formula & space group & system & theory & result & experiment \\
\hline
Hf4ZrRu5 & P4/mmm, #123 & - & r2SCAN & wavelength of the reflectance dip 440 nm; reflectivity at the dip 46 % & - \\
BaLaAgS3 & Pnma, #62 & - & HSE06 & computed minimum direct band gap 2.39 eV; computed E_g (with SOC) 2.39 eV & - \\
AlB2-type molybdenum diboride & - & - & rev-vdW-DF2 & mean atomic volume 8.8 Å³/atom & volume = 8.36 Å³/atom (diffraction) \\
luzonite Ga3AlAs4 & P-43m, #215 & hole-type charge carriers & HSE06 with spin–orbit coupling & largest ratio of power factor to scattering time at room temperature 8.1 ×10¹⁰ W/(m K² s); largest ratio of power factor to scattering time at 600 K 30 ×10¹⁰ W/(m K² s); largest ratio of power factor to scattering time at 900 K 61 ×10¹⁰ W/(m K² s) & - \\